## NbSe2Br2 (space group C2/m)
r2SCAN+rVV10 results
electron effective mass m* (in-plane): 0.87 mₑ
m*_DOS (electrons): 5.1 mₑ
CB effective density of states at 300 K: 2.9e+20 cm⁻³
E_CB2 − E_CB1: 0.63 eV
hole effective mass mh*: 2.0 mₑ
hole mass mh along the layers: 2.9 mₑ

## LaSrSbTe (space group R3m), H_i, growth conditions giving the lowest defect formation energy
r2SCAN+rVV10 with HSE06 band edges results
remark: further charges may be stable
defect formation energy at mid-gap: 1.24 eV

## ε-SnAg3 (space group Pmmn)
DFT (r2SCAN) results
rigidity modulus: 27 GPa
Young's modulus E: 74 GPa
measured: Young's modulus 78.9 GPa (nanoindentation)

## SnBa4TeI2 (space group P2/m)
r2SCAN+rVV10 results
n(Ba 5p) per atom summed over filled states: 6.0
normalized first moment of the occupied Ba 5p projected density of states about EF: -14.41 eV
n(Sn 5s) per atom summed over filled states: 1.7
normalized first moment of the occupied Sn 5s projected density of states about EF: -6.05 eV
n(Sn 5p) per atom summed over filled states: 4.5
normalized first moment of the occupied Sn 5p projected density of states about EF: -0.58 eV